Simulation summary

At the r2SCAN+rVV10 level, KMnSb [P4/nmm] shows a 50 K vibrational entropy of 16.2 J/(mol K), a 100 K vibrational entropy of 47.4 J/(mol K), a 200 K vibrational entropy of 92.1 J/(mol K), a 298 K vibrational entropy of 120.6 J/(mol K), a 600 K vibrational entropy of 171.9 J/(mol K) and a 1000 K vibrational entropy of 210.0 J/(mol K).
At the r2SCAN+U level, 6H-Ba<sub>3</sub>FeRu<sub>2</sub>O<sub>9</sub> shows a 50 K vibrational entropy of 27 J/(mol K), a 100 K vibrational entropy of 96 J/(mol K), a 200 K vibrational entropy of 234 J/(mol K), a 298 K vibrational entropy of 346 J/(mol K), a 600 K vibrational entropy of 582 J/(mol K) and a 1000 K vibrational entropy of 766 J/(mol K).
According to r2SCAN, HfP2S6 [P42/m] has a 50 K vibrational entropy of 28.8 J/(mol K), a 100 K vibrational entropy of 81.0 J/(mol K), a 200 K vibrational entropy of 173.7 J/(mol K), a 298 K vibrational entropy of 244.8 J/(mol K), a 600 K vibrational entropy of 387.0 J/(mol K) and a 1000 K vibrational entropy of 497.7 J/(mol K).
At the r2SCAN level, Ag<sub>3</sub>P<sub>2</sub>O<sub>7</sub> [Imma] shows a 50 K vibrational entropy of 47 J/(mol K), a 100 K vibrational entropy of 110 J/(mol K), a 200 K vibrational entropy of 211 J/(mol K), a 298 K vibrational entropy of 289 J/(mol K), a 600 K vibrational entropy of 458 J/(mol K) and a 1000 K vibrational entropy of 600 J/(mol K).
According to r2SCAN, BaLaCuO4 [I4mm] has a 50 K vibrational entropy of 13.3 J/(mol K), a 100 K vibrational entropy of 48.3 J/(mol K), a 200 K vibrational entropy of 119.0 J/(mol K), a 298 K vibrational entropy of 175.0 J/(mol K), a 600 K vibrational entropy of 287.0 J/(mol K) and a 1000 K vibrational entropy of 373.8 J/(mol K).
At the r2SCAN level, PdBe5 [F-43m] shows a 50 K vibrational entropy of 1.8 J/(mol K), a 100 K vibrational entropy of 12.6 J/(mol K), a 200 K vibrational entropy of 45.6 J/(mol K), a 298 K vibrational entropy of 81.0 J/(mol K), a 600 K vibrational entropy of 165.0 J/(mol K) and a 1000 K vibrational entropy of 236.4 J/(mol K).
At the r2SCAN level, AgPS2 [R-3] shows a 50 K vibrational entropy of 22.4 J/(mol K), a 100 K vibrational entropy of 52.8 J/(mol K), a 200 K vibrational entropy of 100.4 J/(mol K), a 298 K vibrational entropy of 134.0 J/(mol K), a 600 K vibrational entropy of 199.6 J/(mol K) and a 1000 K vibrational entropy of 249.6 J/(mol K).
According to r2SCAN, Mg<sub>6</sub>MnS<sub>8</sub> (magnesium manganese sulfide) [Fm-3m] has a 50 K vibrational entropy of 14 J/(mol K), a 100 K vibrational entropy of 81 J/(mol K), a 200 K vibrational entropy of 244 J/(mol K), a 298 K vibrational entropy of 370 J/(mol K), a 600 K vibrational entropy of 616 J/(mol K) and a 1000 K vibrational entropy of 806 J/(mol K).
According to r2SCAN, NbFeRuGa intermetallic [F-43m] has a 50 K vibrational entropy of 4.4 J/(mol K), a 100 K vibrational entropy of 26.8 J/(mol K), a 200 K vibrational entropy of 75.6 J/(mol K), a 298 K vibrational entropy of 110.8 J/(mol K), a 600 K vibrational entropy of 177.6 J/(mol K) and a 1000 K vibrational entropy of 228.0 J/(mol K).
At the r2SCAN+rVV10 level, CsMnP (cesium manganese phosphide) [P4/nmm] shows a 50 K vibrational entropy of 16.5 J/(mol K), a 100 K vibrational entropy of 42.9 J/(mol K), a 200 K vibrational entropy of 83.1 J/(mol K), a 298 K vibrational entropy of 110.4 J/(mol K), a 600 K vibrational entropy of 161.1 J/(mol K) and a 1000 K vibrational entropy of 198.9 J/(mol K).
According to r2SCAN+rVV10, CsNdHgSe<sub>3</sub> (cesium neodymium mercury selenide) [Cmcm] has a 50 K vibrational entropy of 60.0 J/(mol K), a 100 K vibrational entropy of 131.4 J/(mol K), a 200 K vibrational entropy of 223.8 J/(mol K), a 298 K vibrational entropy of 281.4 J/(mol K), a 600 K vibrational entropy of 385.2 J/(mol K) and a 1000 K vibrational entropy of 460.8 J/(mol K).
According to r2SCAN, RbAuF<sub>6</sub> (rubidium gold fluoride) [R-3] has a 50 K vibrational entropy of 43.2 J/(mol K), a 100 K vibrational entropy of 96.8 J/(mol K), a 200 K vibrational entropy of 181.6 J/(mol K), a 298 K vibrational entropy of 243.2 J/(mol K), a 600 K vibrational entropy of 368.8 J/(mol K) and a 1000 K vibrational entropy of 467.2 J/(mol K).
According to r2SCAN, Cu3Au-type TaIr<sub>3</sub> has a 50 K vibrational entropy of 10.4 J/(mol K), a 100 K vibrational entropy of 45.2 J/(mol K), a 200 K vibrational entropy of 102.0 J/(mol K), a 298 K vibrational entropy of 139.2 J/(mol K), a 600 K vibrational entropy of 207.2 J/(mol K) and a 1000 K vibrational entropy of 258.0 J/(mol K).
According to r2SCAN, CuInGeS<sub>4</sub> [I-4] has a 50 K vibrational entropy of 27.3 J/(mol K), a 100 K vibrational entropy of 74.9 J/(mol K), a 200 K vibrational entropy of 156.1 J/(mol K), a 298 K vibrational entropy of 215.6 J/(mol K), a 600 K vibrational entropy of 331.1 J/(mol K) and a 1000 K vibrational entropy of 418.6 J/(mol K).
According to r2SCAN, SrCaSn<sub>2</sub>O<sub>6</sub> (strontium calcium tin oxide) [Pmn2<sub>1</sub>] has a 50 K vibrational entropy of 11 J/(mol K), a 100 K vibrational entropy of 50 J/(mol K), a 200 K vibrational entropy of 136 J/(mol K), a 298 K vibrational entropy of 209 J/(mol K), a 600 K vibrational entropy of 363 J/(mol K) and a 1000 K vibrational entropy of 485 J/(mol K).
According to r2SCAN+U, Sr<sub>3</sub>Mn<sub>2</sub>O<sub>6</sub> (strontium manganese oxide) [I4/mmm] has a 50 K vibrational entropy of 12 J/(mol K), a 100 K vibrational entropy of 58 J/(mol K), a 200 K vibrational entropy of 161 J/(mol K), a 298 K vibrational entropy of 244 J/(mol K), a 600 K vibrational entropy of 416 J/(mol K) and a 1000 K vibrational entropy of 552 J/(mol K).
At the r2SCAN level, Zr<sub>4</sub>N (zirconium nitride) [Cmce] shows a 50 K vibrational entropy of 10.0 J/(mol K), a 100 K vibrational entropy of 42.0 J/(mol K), a 200 K vibrational entropy of 100.0 J/(mol K), a 298 K vibrational entropy of 142.0 J/(mol K), a 600 K vibrational entropy of 223.5 J/(mol K) and a 1000 K vibrational entropy of 285.5 J/(mol K).
At the r2SCAN level, Zn2InPN4 [Pmn21] shows a 50 K vibrational entropy of 8.0 J/(mol K), a 100 K vibrational entropy of 33.6 J/(mol K), a 200 K vibrational entropy of 88.8 J/(mol K), a 298 K vibrational entropy of 136.8 J/(mol K), a 600 K vibrational entropy of 248.8 J/(mol K) and a 1000 K vibrational entropy of 344.0 J/(mol K).
At the r2SCAN level, TeO<sub>2</sub> [Fdd2] shows a 50 K vibrational entropy of 8.1 J/(mol K), a 100 K vibrational entropy of 22.5 J/(mol K), a 200 K vibrational entropy of 48.9 J/(mol K), a 298 K vibrational entropy of 70.2 J/(mol K), a 600 K vibrational entropy of 115.5 J/(mol K) and a 1000 K vibrational entropy of 152.1 J/(mol K). Experimentally, TeO2 (tetragonal, P41212) has a standard entropy of 70.1 J/(mol K) (298 K).
At the r2SCAN level, Sc<sub>6</sub>NbO<sub>12</sub> (scandium niobium oxide) [R-3] shows a 50 K vibrational entropy of 19 J/(mol K), a 100 K vibrational entropy of 78 J/(mol K), a 200 K vibrational entropy of 228 J/(mol K), a 298 K vibrational entropy of 363 J/(mol K), a 600 K vibrational entropy of 654 J/(mol K) and a 1000 K vibrational entropy of 885 J/(mol K).
At the r2SCAN level, Gd(SO4)Cl [P21/c] shows a 50 K vibrational entropy of 14.0 J/(mol K), a 100 K vibrational entropy of 47.6 J/(mol K), a 200 K vibrational entropy of 106.4 J/(mol K), a 298 K vibrational entropy of 151.2 J/(mol K), a 600 K vibrational entropy of 249.2 J/(mol K) and a 1000 K vibrational entropy of 331.1 J/(mol K).
According to r2SCAN+rVV10, GeP<sub>2</sub>Se<sub>6</sub> [R3] has a 50 K vibrational entropy of 46.8 J/(mol K), a 100 K vibrational entropy of 122.4 J/(mol K), a 200 K vibrational entropy of 236.7 J/(mol K), a 298 K vibrational entropy of 315.0 J/(mol K), a 600 K vibrational entropy of 464.4 J/(mol K) and a 1000 K vibrational entropy of 576.9 J/(mol K).
At the r2SCAN level, dolomite CaMg(CO3)2 [R-3] shows a 50 K vibrational entropy of 7 J/(mol K), a 100 K vibrational entropy of 34 J/(mol K), a 200 K vibrational entropy of 99 J/(mol K), a 298 K vibrational entropy of 154 J/(mol K), a 600 K vibrational entropy of 280 J/(mol K) and a 1000 K vibrational entropy of 391 J/(mol K). In the lab, it shows a standard entropy of 155.2 J/(mol K) (298.15 K, evaluated compilation).
According to r2SCAN, Ag2Zn2TeO6 [C2/m] has a 50 K vibrational entropy of 34 J/(mol K), a 100 K vibrational entropy of 89 J/(mol K), a 200 K vibrational entropy of 187 J/(mol K), a 298 K vibrational entropy of 267 J/(mol K), a 600 K vibrational entropy of 436 J/(mol K) and a 1000 K vibrational entropy of 570 J/(mol K).